Calculated properties

Measurements on Sr2CuO2Cl2 (I4/mmm) find an optical gap of 2.0 eV (roughly, at the peak of the charge-transfer exciton, at an unstated temperature, from the optical absorption spectrum). At the r2SCAN with independent particles and HSE06's gap, where absorption reaches 1 per μm level, strontium copper oxychloride (Sr2CuO2Cl2) (No. 139) (at the r2SCAN geometry) (remark: by direct transitions alone, 0.82 eV above the indirect gap) shows a theoretical optical gap of 3.54 eV.
Experiment gives Sb2S3 (Pnma) a band gap of 1.7 eV (orthorhombic, 300 K). At the r2SCAN with spin-orbit coupling, by independent particles and with the shift to HSE06's gap, where absorption reaches 1 per μm level, stibnite antimony sulfide (No. 62) (lattice parameters and atomic positions from r2SCAN+rVV10) (remark: by direct transitions alone, 0.11 eV above the indirect gap) shows a theoretical optical gap of 1.87 eV.